Computed values

| Formula | Space group | System | Theory | Remark | Result | lab value |
|---|---|---|---|---|---|---|
| a-Si₀.₈₃₃C₀.₀₇₇N₀.₀₉:H (22 at.% H, ρ = 2.010 g/cm³) | - | - | r2SCAN+rVV10 | a learned potential made the glass; the alloy has partly unmixed; this method failed its lab check; its conductivities tend to be low | AF thermal conductivity at 600 K 0.572 W/(m K) | - |
| niobium cobalt germanide (NbCoGe) | Pnma | - | DFT-HSE06 | - | theoretical band gap 0.00 eV | - |
| Na2Ti2Si2O9 | Pbcn | - | DFT-r2SCAN | - | energy above the convex hull 0.0 meV atom⁻¹; energy of cohesion 6.10 eV atom⁻¹; mass density 3.45 g/cm3 | density 3.43 g/cm³ (ramsayite, specific gravity of mineral) |
| strontium nickel boride (Sr₂Ni₅B₄) | C2/m | - | DFT-r2SCAN | - | product of resistivity and electron mean free path along the least favourable axis 43.7 ×10⁻¹⁶ Ω m² | - |
| titanium aluminum boride (Ti₂AlB₂) | Cmmm | - | DFT-r2SCAN | - | partial DOS of Ti 3d states at EF per eV and Ti atom 0.65; partial DOS of Al 3p states at EF per eV and Al atom 0.086; partial DOS of B 2p states at EF per eV and B atom 0.067 | - |
| Ga4As3P | P-43m | Ga vacancy | r2SCAN with HSE06 band edges | - | unpaired-electron count n_unp at a net charge of +3 0.00; unpaired-electron count n_unp at a net charge of +1 0.00; unpaired-electron count n_unp at a net charge of -2 1; unpaired-electron count n_unp at a net charge of -3 0.00 | - |
| La3Ag11 | Immm | - | DFT-r2SCAN | - | Ag–Ag nearest-neighbor distance 2.74 Å; distance between the nearest lanthanum and silver atoms 3.21 Å | - |
| I-42d ZnSiAs2(100) on P-4m2 AlInP2(001) [zincblende (100)], fit 4 | - | - | r2SCAN+rVV10 with dielectric-dependent hybrid r2SCAN band edges | not checked against measurements | valence band discontinuity ΔEv (positive if higher in the film) 0.61 eV; conduction band discontinuity ΔEc (positive if higher in the film) 0.01 eV | - |
| amorphous Al₂O₃ covered by crystalline NbScN₂ | - | - | r2SCAN with HSE06 band edges | a learned potential made the glass; doubtful | p-type Schottky barrier 4.985 eV | - |
| Sc-Ag compound Sc₃Ag₂ | I4/mmm | - | DFT-PBEsol | - | V/N 20.4 Å^3/atom | - |
| La-Ag-Al compound La₂Ag₄Al₅ | Immm | - | DFT-r2SCAN | - | aluminum 3p occupation number per atom 2.4; Al 3p-band center vs. EF (occupied states) -2.96 eV | - |
| potassium magnesium plutonium oxide (K₂MgPuO₆) | Fm3̄m | - | DFT-r2SCAN | - | V/N 13.6 Å^3/atom | - |
| cesium mercury fluoride (CsHgF₆) | C2/m | - | DFT-r2SCAN | - | energy above the convex hull 54 meV atom⁻¹; energy of cohesion 2.23 eV atom⁻¹; mass density 4.67 g/cm3; E_form (SOC) -1.454 eV atom⁻¹ | - |
| pyrite-type RhTe₂ | - | - | DFT-HSE06 | - | theoretical band gap 0.00 eV | band gap 0 eV (a metal, no gap) |
| Ca3Cu2In9 | Immm | - | DFT-r2SCAN | - | unscreened plasma energy of the conduction electrons 4.34 eV; unscreened plasma energy (minimum over polarisation directions) 3.74 eV; lowest plasmon frequency 11.66 eV; −ε1/ε2 at 633 nm 0.14; fraction of incident sunlight absorbed by an opaque specimen 34 %; visible light transmittance of a 10 nm film 17 % | - |
| CaSnSeS | Pmm2 | holes | HSE06 with spin–orbit coupling | - | maximum power factor per unit relaxation time (PF/τ) for Seebeck magnitudes ≥ 100 μV/K at 300 K 2.6 ×10¹⁰ W/(m K² s); maximum power factor per unit relaxation time (PF/τ) for Seebeck magnitudes ≥ 100 μV/K at 600 K 7.4 ×10¹⁰ W/(m K² s); maximum power factor per unit relaxation time (PF/τ) for Seebeck magnitudes ≥ 100 μV/K at 900 K 26 ×10¹⁰ W/(m K² s) | - |
| Ag-Co-Al compound AgCo₃Al₄ | P4/mmm | - | PET-OMat-S (machine-learned potential) | - | elastic stiffness constant C44 81.15 GPa; Poisson's ratio from the Hill-averaged bulk and shear moduli 0.277; polycrystalline longitudinal elastic wave velocity vl 6.082 km s⁻¹; transverse sound velocity vt of the polycrystalline aggregate 3.380 km s⁻¹; elastic-constant Debye temperature TD 478.6 K | - |
| ordered Mg₂.₇₅Zn₂.₂₅Cu | Cmmm | - | DFT-r2SCAN | - | EFG Vzz (Cu) 1.48 ×10²¹ V/m²; EFG asymmetry parameter η at the Cu site 0.54; modulus of the copper nuclear quadrupole coupling e²Qq/h 7.85 MHz; Cu NQR frequency ν_NQR (highest line) 4.11 MHz | - |
| La-Ru-Cu compound La₂RuCu | Fm3̄m | - | DFT-r2SCAN | - | lightness in the CIE L*a*b* color space 80; CIELAB red-green coordinate a* -1; CIELAB b* (+ yellow, − blue) 6; colour coordinate C* (CIELAB) 6 | - |
| F₆MnSi | R3̄ | - | DFT-HSE06 | - | high-frequency dielectric constant ε∞ 2.01; refractive index 1.42; optical birefringence 0.006; optical reflectivity at photon energies below Eg 0.030; optical polarizability 5.73 Å³ per formula unit | - |
| Na-Hg-Pb compound Na₂HgPb | F4̄3m | - | r2SCAN with spin–orbit coupling | The undoped crystal's own electrons and holes change the coefficient by 10 μV/K or more up to 10²⁰ per cm³ at 300 K, up to 10²¹ at 600 K and up to 10²¹ at 900 K, and the second set's often at heavier doping and lower temperature too. Those values, of which some even have their sign reversed, hang on the overlap, and on giving electrons and holes the same relaxation time. r2SCAN can close a real gap. HSE06 gives these bands no gap | thermoelectric power of the undoped crystal at 300 K with density-of-states scattering -7 μV K⁻¹; thermoelectric power of the undoped crystal at 600 K with density-of-states scattering -6 μV K⁻¹; thermoelectric power of the undoped crystal at 900 K with density-of-states scattering -1 μV K⁻¹ | - |
| O₆PuTeTl | Ima2 | - | r2SCAN+U | - | average atomic basin volume of thallium from Bader analysis 35.0 Å^3; average atomic basin volume of plutonium from Bader analysis 14.7 Å^3; average atomic basin volume of tellurium from Bader analysis 8.5 Å^3; average atomic basin volume of oxygen from Bader analysis 15.5 Å^3 | - |
| Cl₃Cs₂O₃Re | Pnma | (100) surface, Cs-terminated, with O beneath, from the bulk band edges | DFT-HSE06 | - | surface ionisation energy 6.87 eV | - |
| MgY2Cu | P4/mmm | - | DFT (LDA) | - | near-Fermi-level density of states (DOS, window half-width ≈ 0.2 eV) 1.077 states/eV per atom; average Fermi velocity 2.688 10⁵ m/s | - |